With r2SCAN+U+rVV10, we obtain for KNaWCl6 [P-31c] a nearest neighbours (W–Cl) of 2.40 Å, a nearest neighbours (Na–Cl) of 2.77 Å and a nearest neighbours (K–Cl) of 3.07 Å.
With r2SCAN, we obtain for CsAuCdSe2 [Cmme, No. 67] (remark: without LO-TO splitting) a top optical phonon of 229 cm-1.
Measurements on unstrained Bi2Te2Se (R-3m) find a highest zone-centre phonon of 154.7 cm⁻¹ (4 K, Raman scattering). With rVV10, we obtain for tetradymite-type Bi2Te2Se [R-3m] (+3% uniaxial strain along [1-100], other dimensions held) (remark: without LO-TO splitting) a top optical phonon of 137 cm-1.
With r2SCAN+rVV10, we obtain for K6ZnBi5 [Pmmn, No. 59] an electrons per atom (filled shells, K 3p) of 6.0, a band centre from the Fermi level (filled shells, K 3p) of -14.84 eV, an electrons per atom (filled shells, Zn 3d) of 10, a band centre from the Fermi level (filled shells, Zn 3d) of -7.06 eV, an electrons per atom (filled shells, Bi 6s) of 1.8 and a band centre from the Fermi level (filled shells, Bi 6s) of -10.27 eV.
With r2SCAN+rVV10, we obtain for ZnSn2Sb2 [C2/m, No. 12] a shear modulus of 26 GPa and a Young's modulus of 65 GPa.
Calculations on ScCo2Zn [Cmcm, No. 63] with r2SCAN yield an elastic constant (C44) of 16.7 GPa, an elastic constant (C55) of 51.7 GPa and an elastic constant (C66) of 29.8 GPa.
With r2SCAN, we obtain for MnCoNiZn [F-43m, No. 216] a density of states within about 0.2 eV of the Fermi level of 0.649 states/eV per atom, a mean Fermi velocity of 3.374 10⁵ m/s, a spin polarisation near the Fermi level of -23.12 % and a largest spin moment on one atom of 3.374 μB.
Calculations on In2Ga5As6Sb [R3m, No. 160] with HSE06 (remark: doubtful: the gap is so narrow that the bands may be inverted) yield a hole mass (harmonic mean over directions) of 0.113 m_e.
With r2SCAN, we obtain for Sr8Ti8C9 [P4/nmm] an energy of formation of -0.44 eV/atom.
With DSH, we obtain for C6H3Cl3 [C2/c] a calculated band gap of 6.69 eV.
Calculations on NbNi3 [Pmmn] with r2SCAN yield an elastic constant (C11) of 382 GPa, an elastic constant (C12) of 139 GPa, an elastic constant (C13) of 167 GPa, an elastic constant (C22) of 393 GPa, an elastic constant (C23) of 163 GPa and an elastic constant (C33) of 365 GPa.
With r2SCAN, we obtain for AgTeO2(NO3) [Pbcn, No. 60] an energy above hull of 15 meV/atom, a cohesive energy of 3.61 eV/atom, a density of 5.22 g/cm³ and a formation energy with spin-orbit coupling of -0.582 eV/atom.
Calculations on Ba2Mg2SnSi [P4mm, No. 99] with r2SCAN yield a plasma frequency of 1.22 eV, a rms Fermi velocity of 4.46 ×10⁵ m/s, a resistivity times mean free path of 156 ×10⁻¹⁶ Ω m², a lowest plasma frequency of 0.74 eV, a highest plasma frequency of 1.40 eV and a resistivity times mean free path along best axis of 125 ×10⁻¹⁶ Ω m².
Calculations on LaNi2SnGe [P4/nmm, No. 129] with r2SCAN yield an absorption of a small sphere in water (400 to 700 nm) of 19 μm²/μm³ and an absorption of a small sphere in water (700 to 1350 nm) of 7.9 μm²/μm³.
Calculations on germanium-site antimony (SbGe) in calcium metagermanate [P-1, No. 2] (site 2i at 0.15 0.91 0.22) with HSE06 (remark: further charges may be stable) yield a transition level above valence band (+1/-1) of 3.69 eV and a transition level below conduction band (+1/-1) of 1.53 eV.
With HSE06, we obtain for B2Al5As4Bi3 [R3m, No. 160] (at 4 GPa) a calculated band gap of 0.00 eV.
With HSE06, we obtain for α-Cs3Sb2Cl9 [P-3m1] an electronic permittivity of 3.49, a refractive index of 1.87, a birefringence of 0.010, a reflectance below the gap of 0.092 and an electronic polarisability of 48.6 Å³ per formula unit.
With r2SCAN, we obtain for CePt3Al5 [Pnma, No. 62] an electrons per atom (filled shells, Ce 5d) of 2.2, a band centre from the Fermi level (filled shells, Ce 5d) of -2.69 eV, an electrons per atom (filled shells, Ce 4f) of 1.1, a band centre from the Fermi level (filled shells, Ce 4f) of -0.36 eV, an electrons per atom (filled shells, Pt 5d) of 9.0 and a band centre from the Fermi level (filled shells, Pt 5d) of -4.24 eV.
Experimentally, WTe2 (1T' monolayer, Pmn21) has a band gap of 0.06 eV (monolayer, film, doped, ARPES). With PBE, we obtain for orthorhombic tungsten ditelluride a calculated band gap of 0.00 eV.
With r2SCAN+rVV10, we obtain for K4PbCl6 [R-3c] an energy of formation of -2.04 eV/atom.
With r2SCAN+rVV10, we obtain for Tc(HF2)F4 [P-1, No. 2] a mean Bader basin volume (Tc) of 9.3 Å³, a mean Bader basin volume (H) of 0.8 Å³ and a mean Bader basin volume (F) of 14.0 Å³.
With r2SCAN shifted to the HSE06 gap, we obtain for orthorhombic Ru2Ge3 a calculated onset above band gap of 0.63 eV, an onset of direct absorption at 10 per μm of 1.73 eV, a direct absorption at 589 nm of 51 per μm and an efficiency of an ideal solar cell 0.5 μm thick by direct absorption of 16.4 %.
Calculations on SmCoH6 [R-3m, No. 166] with r2SCAN yield a distance to the next valence band of 0.00 eV.
With HSE06, we obtain for tellurium-site chlorine complexed with tellurium-site chlorine (ClTe–ClTe) in sphalerite-type cadmium telluride (remark: the host may rearrange around Cl_Te–Cl_Te(0); shallow levels aren't counted) a lowest stable charge of 0 e.